Computed values

- La$_{3}$MgAlSe$_{7}$ (space group P6$_{3}$, hexagonal), at 600 K: r2SCAN+rVV10 median free path (heat carriers) 19 nm, median speed (heat carriers) 2.1 km/s, median lifetime (heat carriers) 7.0 ps
- Sb$_{2}$Te(0001) (P$\bar{3}$m1)/LiO(10$\bar{1}$0) (P6$_{3}$/mmc) interface: r2SCAN+rVV10 shortest distance across 3.02 Å, interface dipole 0.723 eV
- Na$_{2}$PdCl$_{4}$ (disodium tetrachloropalladate) (space group P4/ncc, tetragonal): DFT (r2SCAN) energy above hull 0.0 meV/atom, cohesive energy 3.12 eV/atom, density 2.85 g/cm³
- ZnSb$_{2}$O$_{6}$(100) (P4$_{2}$/mnm) covered by CoF$_{2}$(100) (P4$_{2}$/mnm): r2SCAN+rVV10 with HSE06 band edges valence offset (film less substrate) 1.11 eV, conduction offset (film less substrate) 3.27 eV
- K$_{3}$SmAc$_{2}$Te$_{6}$ (space group C2/m, monoclinic): hybrid DFT (HSE06) (remark: 4f levels left out) theoretical band gap 2.28 eV
- Rb$_{2}$AgCaF$_{6}$ (space group P4/mmm, tetragonal): DFT (r2SCAN) net magnetic moment 0.00 μB per atom
- In$_{2}$BiTe (space group R$\bar{3}$m, rhombohedral): r2SCAN+rVV10 states at the Fermi level 0.35 per eV per atom
- amorphous Hf$_{18.7}$Ti$_{14.7}$O$_{66.7}$: r2SCAN+rVV10 (remark: a learned potential made the glass) density 7.11 g/cm³
- In$_{2}$O$_{3}$ (indium sesquioxide) (space group P$\bar{4}$2$_{1}$c, tetragonal): DFT (r2SCAN) static dielectric constant 10.1
- Cs2PoAt6 (space group Fm-3m), Al substituting for Po, 1 in 4: r2SCAN+D3(BJ) (remark: doubtful) net spin moment of the cell 0.000 μB, largest spin moment on one atom 0.000 μB
- Heusler Ni$_{2}$MnSb: DFT (r2SCAN) largest atomic moment 3.86 μB, magnetisation 0.92 T, size of the spin polarisation at Fermi level 19.8 %, lead of parallel spins over the best other order 8 meV per magnetic atom [experimental value: saturation moment per atom 0.8175 μB (low-temperature magnetization)]
- C15 ZrCo$_{2}$ (space group Fd$\bar{3}$m, cubic): DFT (r2SCAN) net magnetic moment 0.68 μB per atom
- amorphous Nd0.7Al0.3O1.5 on 4H-SiC: dielectric-dependent PBE0 (remark: a learned potential made the glass; 4f levels left out) theoretical insulator gap 5.72 eV
- CaGa$_{5}$Si$_{3}$ (space group P2$_{1}$/m, monoclinic): DFT (r2SCAN) volume 20.1 Å³ per atom
- Nb$_{2}$OF$_{8}$ (space group P2/c, monoclinic), F$_{i}$: r2SCAN+rVV10 with HSE06 band edges zero phonon line (electron capture at charge 0) 3.87 eV, relaxation energy (electron capture at charge 0) 2.42 eV, mean phonon energy (electron capture at charge 0) 47 meV, classical barrier to nonradiative capture (electron capture at charge 0) 0.22 eV, emission peak if radiative (electron capture at charge 0) 1.45 eV, emission width at 300 K (electron capture at charge 0) 0.93 eV
- rutile germanium oxide (space group P4$_{2}$/mnm, tetragonal): the RPA on formation and cohesion (on r2SCAN's orbitals) formation energy by the RPA -1.88 eV per atom, cohesive energy by the RPA 4.81 eV per atom [experimental value: formation enthalpy -580.1 kJ/mol (298.15 K), cohesive energy 340.9 kcal/mol (rutile)]